Calculated properties

Crystal  Symmetry  Case  Functional  Result  observed
Ta3Sb  Pm-3n  -  PBEsol with the coupling to phonons  Sommerfeld coefficient γ 3.61 mJ/(mol K²)  Sommerfeld coefficient = 4.28 mJ/(mol K²) (in a somewhat non-stoichiometric sample, from the heat capacity, on a sintered polycrystal)
L12 Al₃Sc  -  -  GGA-PBEsol  lowest optical phonon at the zone centre (negative if imaginary) 241.0 cm⁻¹; mean linear thermal expansion coefficient at 300 K 12.50 10⁻⁶/K; mean Grüneisen parameter at 300 K 1.564; heat capacity at constant pressure at 300 K 91.16 J/(mol K); entropy at 298.15 K 93.56 J/(mol K)  linear thermal expansion coefficient = 16 10⁻⁶/K (polycrystal, 298 to 1173 K, push-rod dilatometry)
ZrNi₂Si₂  I4/mmm  -  GGA-PBEsol  lowest optical phonon at the zone centre (negative if imaginary) 171.6 cm⁻¹; mean linear thermal expansion coefficient at 300 K 8.509 10⁻⁶/K; mean Grüneisen parameter at 300 K 1.727; heat capacity at constant pressure at 300 K 111.60 J/(mol K); entropy at 298.15 K 124.25 J/(mol K)  -
AlYSi  Cmcm  -  PBEsol, quasi-harmonic to first order, at constant pressure  heat capacity at constant pressure at 300 K by PBEsol 69.6 J/(mol K)  -
Li3CoF5  P3  -  harmonic phonons (r2SCAN+U, with PBEsol+U's Born charges)  vibrational entropy at 298 K by r2SCAN+U 178.2 J/(mol K); lowest phonon among the waves that double the cell (negative if imaginary) by r2SCAN+U 48 cm⁻¹; ratio of the lowest phonon gap's upper edge to its lower (1 if there is no gap) by r2SCAN+U 1; highest phonon at Γ without the LO shift by r2SCAN+U 616 cm⁻¹; most imaginary phonon (negative, or 0 if there is none) by r2SCAN+U 0 cm⁻¹; lowest optical phonon at Γ (negative if imaginary) by r2SCAN+U 97 cm⁻¹  -
Rh₃GdB₂  P6/mmm  -  PBEsol, quasi-harmonic to first order, at constant pressure, with the electrons' part, if any  heat capacity at constant pressure at 300 K by PBEsol 133.8 J/(mol K)  -
AlB2-type ScB₂  -  pressure: 10 GPa  PET-OMAD-S (machine-learned potential)  lowest optical phonon at the zone centre (negative if imaginary) 447.7 cm⁻¹; mean linear thermal expansion coefficient at 300 K 6.298 10⁻⁶/K; thermal expansion coefficient across the c axis at 300 K 4.266 10⁻⁶/K; thermal expansion coefficient along the c axis at 300 K 10.36 10⁻⁶/K; mean Grüneisen parameter at 300 K 1.414; heat capacity at constant pressure at 300 K 47.19 J/(mol K)  ScB2 (AlB2 type, P6/mmm) at ambient pressure: linear thermal expansion coefficient = 7.6 10⁻⁶/K (along c, 293 to 873 K, X-ray diffraction); ScB2 (P6/mmm) at ambient pressure: linear thermal expansion coefficient = 7.1 10⁻⁶/K (293 to 873 K, average over directions)
ordered Mo₃Si₀.₅Ge₀.₅  Pm3̄  -  PET-OMAD-S (machine-learned potential)  mean linear thermal expansion coefficient at 300 K 5.978 10⁻⁶/K; mean Grüneisen parameter at 300 K 1.665; heat capacity at constant pressure at 300 K 91.64 J/(mol K); entropy at 298.15 K 105.52 J/(mol K)  -
SnCaRb₂Po₄  I4̄2m  temperature: 300  PET-MAD, anharmonic (SCPH), at 300 K, on a structure that the potential relaxed and DFT didn't  volume at 300 K by SCPH in a learned potential 41.59 Å³ per atom; vibrational entropy at 300 K by SCPH in a learned potential 430.4 J/(mol K)  -
FeKO₂  Pna2₁  element: K  a learned potential, harmonic, on a structure that the potential relaxed and DFT didn't  ratio of the lowest phonon gap's upper edge to its lower (1 if there is no gap) by a learned potential 1.13; zero-point energy by a learned potential 55.3 meV per atom; vibrational entropy at 298 K by a learned potential 101.2 J/(mol K); mean frequency of K's vibrations by a learned potential 132 cm⁻¹; root-mean-square displacement of K along one axis at 298 K by a learned potential 0.147 Å  FeKO2 (Pbca): standard entropy = 87.9 J/(mol K) (298 K)
TbTl7  Fm-3m  -  PBEsol, quasi-harmonic to first order, at constant pressure, with the electrons' part, if any  heat capacity at constant pressure at 300 K by PBEsol 211.2 J/(mol K)  -
PtPdBr₄  R3̄  -  r2SCAN+rVV10, harmonic, at constant volume  harmonic heat capacity at 298 K by r2SCAN 143.4 J/(mol K)  -
α-Ti  -  -  GGA-PBEsol  lowest optical phonon at the zone centre (negative if imaginary) 126.9 cm⁻¹; mean linear thermal expansion coefficient at 300 K 7.456 10⁻⁶/K; mean Grüneisen parameter at 300 K 1.105; heat capacity at constant pressure at 300 K 24.31 J/(mol K); entropy at 298.15 K 31.73 J/(mol K)  linear thermal expansion coefficient = 8.4 10⁻⁶/K (hcp, 298 K), Grüneisen parameter = 1.18, heat capacity = 25 J/(mol K) (at STP), standard entropy = 7.24 cal/(mol K) (α, 298 K)
AuScGe  F4̄3m  -  GGA-PBEsol  lowest optical phonon at the zone centre (negative if imaginary) 167.3 cm⁻¹; mean linear thermal expansion coefficient at 300 K 9.915 10⁻⁶/K; mean Grüneisen parameter at 300 K 1.645; heat capacity at constant pressure at 300 K 71.61 J/(mol K); entropy at 298.15 K 104.04 J/(mol K)  -
rock-salt MgS  Fm-3m  -  PBEsol, quasi-harmonic to first order, at constant pressure  heat capacity at constant pressure at 300 K by PBEsol 46.2 J/(mol K)  heat capacity = 45.6 J/(mol K) (298 K)
Al₄Be₄YP₈  P3̄m1  -  PBEsol, quasi-harmonic to first order, at constant pressure, with the electrons' part, if any  heat capacity at constant pressure at 300 K by PBEsol 348 J/(mol K)  -
PtLiH₂  P4/mmm  element: H  r2SCAN, harmonic, at constant volume  harmonic heat capacity at 298 K by r2SCAN 64.0 J/(mol K)  -
alpha-Ta2C  P-3m1  at 9 GPa  GGA-PBEsol  entropy at 298.15 K 69.66 J/(mol K)  Ta2C (P-3m1) at ambient pressure: standard entropy = 20.7 cal/(mol K) (298 K)
CaRh2P2  I4/mmm  -  PET-OMAD-S (machine-learned potential)  lowest optical phonon at the zone centre (negative if imaginary) 110.3 cm⁻¹; mean linear thermal expansion coefficient at 300 K 11.40 10⁻⁶/K; mean Grüneisen parameter at 300 K 1.954; heat capacity at constant pressure at 300 K 114.95 J/(mol K); entropy at 298.15 K 135.90 J/(mol K)  -
LaCu2  P6/mmm  -  GGA-PBEsol  lowest optical phonon at the zone centre (negative if imaginary) 122.3 cm⁻¹; mean linear thermal expansion coefficient at 300 K 10.70 10⁻⁶/K; mean Grüneisen parameter at 300 K 1.101; heat capacity at constant pressure at 300 K 74.79 J/(mol K); entropy at 298.15 K 126.78 J/(mol K)  -
RhNiP  P4/nmm  -  PBEsol, harmonic  ratio of the lowest phonon gap's upper edge to its lower (1 if there is no gap) by PBEsol 1.14; zero-point energy by PBEsol 44.0 meV per atom; vibrational entropy at 298 K by PBEsol 78.3 J/(mol K); harmonic heat capacity at 298 K by PBEsol 66.3 J/(mol K)  -
GaSc₃C  Pm3̄m  -  PET-MAD, by thermodynamic integration  melting point by a universal potential 2476 K; heat of fusion by a universal potential 213.0 kJ/mol; change of volume on melting by a universal potential 7.2 %  -
α-AlLiO₂  R3̄m  -  GGA-PBEsol  heat capacity at constant pressure at 300 K 69.40 J/(mol K); entropy at 298.15 K 46.20 J/(mol K); long-wavelength refractive index (mean over directions) 1.764; birefringence (extraordinary less ordinary index) -0.053  heat capacity = 67.83 J/(mol K) (α, 298.15 K); AlLiO2 (phase not stated): standard entropy = 53.35 J/(mol K) (298 K), refractive index = 1.606 (at 589 nm, along c)
cubic Laves phase Co₂Lu  Fd3̄m  -  PBEsol, quasi-harmonic to first order, at constant pressure, with the electrons' part, if any  heat capacity at constant pressure at 300 K by PBEsol 75.0 J/(mol K)  -